First-principles data

We ran M08-SO on a neutral Zn-on-Cd antisite in MgCdZn2O4 [I-42m] (32-atom cell) and found that its theoretical largest energy gap near the Fermi level is 4.888 eV and its theoretical HOMO-LUMO gap is 4.888 eV.
We ran DFT-r2SCAN on the V-Mn-Al compound V$_{12}$MnAl$_{3}$ [Pmmm] and found that its ρ × λ (worst axis) is 25.6 ×10⁻¹⁶ Ω m² and its degree of spin polarization of the current is -51 %.
We ran r²SCAN+U on titanium niobium oxide (TiNbO$_{4}$) [I4$_{1}$md] and found that its energy above the convex hull is 0.0 meV/atom and its crystallographic density D$_{x}$ is 4.97 g/cm³.
We ran DFT-r2SCAN on WFeCo [Imma] and found that its mean atoms-in-molecules (AIM) charge on W is 0.32 e, its mean atoms-in-molecules (AIM) charge on Fe is 0.00 e and its mean atoms-in-molecules (AIM) charge on Co is -0.32 e.
We ran MS2 on Fe$_{4}$SiGe$_{3}$ [Im$\bar{3}$m] and found that its theoretical bandgap energy is 0.00 eV.
We ran r²SCAN+rVV10 on Ga$_{2}$Mg$_{2}$Te$_{2}$S$_{3}$ [P$\bar{3}$m1] and found that its root-mean-square displacement of Mg along one axis at 298 K is 0.123 Å, its root-mean-square displacement of Ga along one axis at 298 K is 0.113 Å, its root-mean-square displacement of Te along one axis at 298 K is 0.110 Å and its root-mean-square displacement of S along one axis at 298 K is 0.111 Å.
We ran DFT-PBEsol on Hf3TaCN3 [Pmmm] and found that its cell volume per atom is 11.3 A^3/atom.
We ran r²SCAN+rVV10 on a cubic SrHg(110)/orthorhombic V$_{3}$B$_{4}$(110) junction and found that its ideal work of separation is 2.17 J/m², its shortest film–substrate distance is 2.37 Å and its junction contact potential is -1.94 eV.
When Sr and Zr on each other's sites in Sr$_{7}$ZrB$_{6}$O$_{18}$ [R$\bar{3}$] (charge: 0) is calculated with DFT-r2SCAN, the E$_{f}$ (close antisite pair) is 1.10 eV.
We ran DFT-PBEsol on BaVAsO6 [P-31c] and found that its relative energy vs. P312 ordering is -0.133 meV/atom and its harmonic mean of the directional hole effective masses is 1.405 m_0.
We ran DFT-r2SCAN on LiGd4AuO8 [Cmmm] and found that its energy above the convex hull is 15 meV/atom, its cohesive energy is 6.08 eV per atom, its crystallographic density D$_{x}$ is 8.72 g/cm³ and its formation energy with SOC is -2.954 eV per atom.
When the Y-Ag-Al compound Y$_{5}$Ag$_{4}$Al [P4/mmm] is calculated with DFT-r2SCAN, the G-modulus is 32.2 GPa, the E is 83.9 GPa, the lateral contraction ratio ν is 0.30, the crystallographic density D$_{x}$ is 6.31 g/cm³, the hydrostatic bulk modulus is 71.1 GPa and the A^U is 0.29.
We ran DFT-r2SCAN on manganese palladium antimonide (Mn$_{2}$Pd$_{5}$Sb) [Pbam] and found that its electric field gradient V$_{zz}$ at Mn is -1.21 ×10²¹ V/m², its asymmetry parameter of the electric field gradient at Mn is 1, its size of the Mn NMR quadrupolar coupling C$_{Q}$ is 9.63 MHz, its Mn NQR frequency ν$_{NQR}$ (highest line) is 2.55 MHz, its electric field gradient V$_{zz}$ at Sb is 4.18 ×10²¹ V/m² and its asymmetry parameter of the electric field gradient at Sb is 0.04.
When gallium sulfide (GaS) [R$\bar{3}$m] is calculated with r²SCAN+rVV10, the density of states effective mass for electrons is 1.6 m_0, the N$_{c}$ at 300 K is 5.2e+19 cm⁻³, the energy separation between the two lowest conduction bands is 0.63 eV, the hole eff. mass is 0.52 m_0, the m$_{dh}$* is 1.1 m_0 and the effective density of states in the valence band at 300 K is 2.8e+19 cm⁻³.
When the Ba-Ag-Zn compound Ba$_{6}$AgZn$_{5}$ [Cmmm] is calculated with DFT-r2SCAN, the ε″ (interband, 0.5 eV) is 38, the ε″ (interband, 0.75 eV) is 22, the ε″ (interband, 1 eV) is 22, the ε″ (interband, 1.25 eV) is 18, the ε″ (interband, 1.5 eV) is 11 and the ε″ (interband, 2 eV) is 10.
When nickel tin oxide (NiSnO$_{3}$) [R$\bar{3}$] is calculated with r²SCAN+U, the rms displacement of Ni along c at 298 K is 0.066 Å, the r.m.s. amplitude of thermal vibration of Ni transverse to the c-axis at T = 298 K is 0.065 Å, the rms displacement of Sn along c at 298 K is 0.061 Å, the r.m.s. amplitude of thermal vibration of Sn transverse to the c-axis at T = 298 K is 0.055 Å, the rms displacement of O along c at 298 K is 0.073 Å and the r.m.s. amplitude of thermal vibration of O transverse to the c-axis at T = 298 K is 0.068 Å.
We ran r²SCAN+rVV10 on AgSc$_{2}$O$_{6}$P [P$\bar{1}$] and found that its crystallographic density D$_{x}$ is 4.63 g/cm³, its energy relative to competing phases is 93 meV/atom and its cohesive energy is 6.08 eV per atom.
When the Zr-Co-Rh compound Zr$_{2}$CoRh [P4/mmm] is calculated with DFT-PBEsol, the magnetic moment is 0.07 μB per atom.
We ran DFT (LDA) on the (0001) surface of gold gallium antimonide (Au$_{2}$Ga$_{2}$Sb) [P6$_{3}$/mmc] (t$_{film}$ = 6.4 Å) and found that its vacuum work function is 4.55 eV.
When the Mn-Cu-Ga compound MnCuGa [P$\bar{6}$2m] is calculated with DFT-r2SCAN, the max. atomic-sphere spin moment m$_{s}$ is 3.81 μB.
We ran DFT-r2SCAN on the (103) surface of lutetium bismuth oxide (Lu$_{2}$BiO$_{2}$) [I4/mmm] (O termination above Lu$_{2}$Bi) and found that its E$_{surf}$ is 0.89 J/m².
We ran DFT-r2SCAN on the Ti-V-Mo compound Ti$_{4}$V$_{2}$Mo$_{5}$ [P$\bar{1}$] and found that its 44 component of the elastic stiffness tensor in Voigt notation is 50.6 GPa, its 55 component of the elastic stiffness tensor in Voigt notation is 65.0 GPa, its 66 component of the elastic stiffness tensor in Voigt notation is 67.0 GPa, its 14 component of the elastic stiffness tensor in Voigt notation is 3.8 GPa, its 15 component of the elastic stiffness tensor in Voigt notation is -1.6 GPa and its 16 component of the elastic stiffness tensor in Voigt notation is 5.3 GPa.
We ran r²SCAN+rVV10 on the Mo$_{0.25}$W$_{0.75}$S$_{2}$/HfSe$_{2}$ vdW heterojunction and found that its interface binding energy is 15.62 meV/Å², its vertical distance between the layers is 3.436 Å and its interface dipole is -0.024 eV.
We ran DFT (LDA) on VH [Cccm] and found that its average DOS within approximately ±0.2 eV of the Fermi level is 0.335 states/eV per atom and its ⟨v$_{F}$⟩ is 4.265 10⁵ m/s.
When AlBiSe$_{2}$F$_{4}$ [P$\bar{1}$] is calculated with r²SCAN+rVV10, the crystallographic density D$_{x}$ is 5.25 g/cm³, the energy relative to competing phases is 136 meV/atom and the cohesive energy is 4.26 eV per atom.
We ran r²SCAN+rVV10 on a fluorite CaF$_{2}$(111)/hexagonal WS$_{2}$(0001) junction and found that its ideal work of separation is 0.25 J/m², its shortest film–substrate distance is 2.98 Å and its interface dipole is 0.13 eV.
When chromium rhodium fluoride (CrRhF$_{6}$) [R$\bar{3}$] (temperature: 300) is calculated with DFT-HSE06, the 4ph share of the total scattering rate of heat-carrying phonons at 300 K (HSE06 phonon BTE) is 6.7 % and the phonon mean-free-path at a normalised accumulated thermal conductivity of 0.5 at 300 K (Peierls–Boltzmann equation, HSE06) is 49.7 nm.
When Ba2TiGe2O8 [Cmm2] is calculated with r²SCANh, the cell volume per atom is 15.8 A^3/atom. Measurements on it find a volume of 15.61 Å³/atom (diffraction).
We ran r²SCAN with HSE06 band edges on a vanadium-on-Ge substitution in CaGeO$_{3}$ [P$\bar{1}$] (Wyckoff 2i, x = 0.28, y = 0.77, z = 0.5, growth conditions giving the defect its lowest formation energy) and found that its midgap formation energy is -0.08 eV.
We ran DFT-r2SCAN on sulvanite NbCu$_{3}$S$_{4}$ and found that its clamped-ion permittivity ε$_{∞}$ computed with the r2SCAN functional is 6.12.
When the In$_\text{Si}$-v$_\text{Si}$ complex in c-Si is calculated with DFT-r2SCAN, the binding energy for (In$_\text{Si}$-v$_\text{Si}$)$^{0}$ formed from In$_\text{Si}^{-1}$ + v$_\text{Si}^{+1}$ (positive = bound) is 2.36 eV, the binding energy for (In$_\text{Si}$-v$_\text{Si}$)$^{-1}$ formed from In$_\text{Si}^{-1}$ + v$_\text{Si}^{0}$ (positive = bound) is 1.95 eV and the binding energy for (In$_\text{Si}$-v$_\text{Si}$)$^{-2}$ formed from In$_\text{Si}^{-1}$ + v$_\text{Si}^{-1}$ (positive = bound) is 1.53 eV.
When vanadium tungsten germanide (V$_{12}$WGe$_{3}$) [Pmmm] is calculated with DFT-r2SCAN, the ρ × λ (worst axis) is 18.5 ×10⁻¹⁶ Ω m².